First-principles data

## NiZnGa4 (#124)
DFT (r2SCAN) results
Ga 4p PDOS per atom integrated over occupied states: 2.1
centre of gravity of the occupied Ga 4p states with respect to the Fermi energy: -4.17 eV

## CsMg2Zn2As3 (#115), neutral Mg vacancy, 32-atom supercell, referenced to the pure elements
DFT-PBEsol results
formation enthalpy: 2.43 eV

## Zr6NiSn2H10 (#190)
DFT (r2SCAN) results
bulk elastic modulus: 128 GPa

## LiCa2RuO6 (#14)
PBEsol+DMFT results
max. long-lived d moment (PM state): 0.532 μ_B
largest unscreened (instantaneous) d-shell local moment: 1.756 μ_B

## Sn2WMoSe8 (P3m1), +2.25% shear strain between [0001] and [1-100]
BEEF-vdW results
N(E) within ~0.4 eV of E_F: 0.278 states/eV per atom

## BaPdBi (#187)
r2SCAN+rVV10 results
bulk elastic modulus: 51 GPa

## La3YNi2 (#12)
DFT (r2SCAN) results
ω_p: 2.08 eV
v_F,rms: 2.33 ×10⁵ m/s
product of resistivity and mean free path: 29.1 ×10⁻¹⁶ Ω m²
smallest principal plasma frequency: 1.38 eV
largest principal plasma frequency: 2.84 eV
best-axis ρλ: 17.3 ×10⁻¹⁶ Ω m²

## IrTe6Br3 (#167)
r2SCAN+rVV10 results
bandgap pressure coefficient α_P: -52.8 meV/GPa
computed slope of E_g versus the natural logarithm of volume: 1.23 eV
computed dE_g^dir/d ln V: 0.42 eV
bulk modulus under hydrostatic loading: 23.3 GPa

## VSiGe (#153)
PET-OMat-S (machine-learned potential) results
lowest zone-center optical phonon frequency (negative if imaginary): 135.2 1/cm

## BaMgAl (#139), +2% uniaxial strain parallel to [110]
DFT-PBEsol results
lowest zone-center optical phonon frequency (negative if imaginary): 66.19 1/cm

## VCrNiIr (#47)
DFT (r2SCAN) results
cell volume per atom: 12.6 Å^3/atom

## YAu2Ga2(100) surface (#139), film 6.0 angstroms in thickness
DFT (LDA) results
remark: doubtful: it includes the strain energy of another functional's geometry
surface energy: 1.50 J m-2

## Ti4AuSiN2 (#187)
DFT (r2SCAN) results
ε_2 at 3 eV excluding the intraband (Drude) term: 12
ε_2 at 5 eV excluding the intraband (Drude) term: 9.2

## Ba2SrO3 (Immm), (001) surface, ending in Ba over O
DFT (r2SCAN) results
out-of-plane displacement of outer barium atoms (positive away from the slab centre): -0.05 Å

## H-type La2Si2O7 (#2), uniaxially strained by +1.6% along [010], zero transverse strain
DD-RSH-CAM results
computed lowest direct bandgap: 8.539 eV

## RuSi (#71)
DFT (r2SCAN) results
abs. cross section per particle volume (small sphere in water, 400–700 nm): 10 μm²/μm³
abs. cross section per particle volume (small sphere in water, 700–1350 nm): 8.3 μm²/μm³

## TiW8Mn (#166)
DFT (r2SCAN) results
mass per unit volume: 16.74 g/cm3
energy above the convex hull of competing phases: 73 meV per atom
atomization energy per atom: 7.15 eV atom⁻¹
density of states at the Fermi energy: 0.52 per eV per atom

## Zr3Cu4Si2 on GaAs(110)
DFT (r2SCAN) results
interface energy E_int: 0.33 J m-2

## AgSbF6 (#132)
DFT (r2SCAN) results
bandgap (r2SCAN, SOC not included): 2.25 eV

## C40 TiSi2, 4.5 GPa
DFT (r2SCAN) results
cell volume per atom: 13.6 Å^3/atom
experiment: TiSi2 (Fddd) at ambient pressure: volume 14.14 Å³/atom (diffraction)

## Mn2O2(BO3) (#63)
hybrid DFT (HSE06) results
mass per unit volume: 4.28 g/cm3
energy above the convex hull of competing phases: 142 meV per atom

## Ca5Zn4 (#12)
DFT (r2SCAN) results
elastic modulus c11: 32.7 GPa
elastic modulus c12: 32.1 GPa
elastic modulus c13: 20.6 GPa
elastic modulus c22: 37.9 GPa
elastic modulus c23: 31.0 GPa
elastic modulus c33: 43.5 GPa

## In3CrCl6 (#167)
r2SCAN+U+rVV10 results
electric field gradient V_zz at In: -3.29 ×10²¹ V/m²
EFG asymmetry (In): 0.52
modulus of the indium nuclear quadrupole coupling e²Qq/h: 61.5 MHz
highest NQR transition frequency for In: 10.0 MHz
electric field gradient V_zz at Cr: -0.03 ×10²¹ V/m²
EFG asymmetry (Cr): 0.00

## TlGa2Cl8 (C2/m)
r2SCAN+rVV10 results
Tl 6s PDOS per atom integrated over occupied states: 1.5
normalized first moment of the occupied Tl 6s projected density of states about the VBM: -4.16 eV
Tl 6p PDOS per atom integrated over occupied states: 1.0
Ga 4s PDOS per atom integrated over occupied states: 0.9
normalized first moment of the occupied Ga 4s projected density of states about the VBM: -8.61 eV
Ga 4p PDOS per atom integrated over occupied states: 1.5

## CuCrTe2 (#166), 4 GPa
DFT (r2SCAN) results
N(E) within ~0.2 eV of E_F: 0.136 states/eV per atom
spin polarisation near the Fermi level: 88.07 %
highest spin moment of any atom: 3.161 μ_B

## LaMg4Zn8 (#139)
DFT (r2SCAN) results
bulk elastic modulus: 69 GPa

## Pt2NiPdTe8 (#2)
rVV10 results
remark: without LO-TO splitting
top zone-centre optical mode: 193 1/cm

## CuInS2 (Pna21), (010) surface, 11.6 Å film
DFT-PBEsol results
surface energy: 0.48 J m-2

## Y3AgO6 (P2/m)
rMS-RPBEl results
cell volume per atom: 13.8 Å^3/atom

## Y3ScRh4 (P4/mmm)
DFT (r2SCAN) results
elastic modulus c11: 180 GPa
elastic modulus c12: 84.6 GPa
elastic modulus c13: 102 GPa
elastic modulus c33: 174 GPa
elastic modulus c44: 40.6 GPa
elastic modulus c66: 38.9 GPa

## Pb2SeI2 (#166)
r2SCAN+rVV10 results
electron effective mass m_n* (density of states): 0.34 m_e
CB effective density of states at 300 K: 5e+18 cm⁻³
energy of the next conduction band above the lowest one: 0.99 eV
hole effective mass m_h*: 0.44 m_e
m*_DOS,h: 0.42 m_e
valence band effective density of states N_v at 300 K: 6.9e+18 cm⁻³

## YAgOTe (#129), holes
r2SCAN with spin–orbit coupling results
Seebeck coefficient S at T = 300 K and doping concentration 1e+18 cm⁻³: 438 μV/K
Seebeck coefficient S at T = 300 K and doping concentration 1e+19 cm⁻³: 254 μV/K
Seebeck coefficient S at T = 300 K and doping concentration 1e+20 cm⁻³: 154 μV/K
Seebeck coefficient S at T = 300 K and doping concentration 1e+21 cm⁻³: 72 μV/K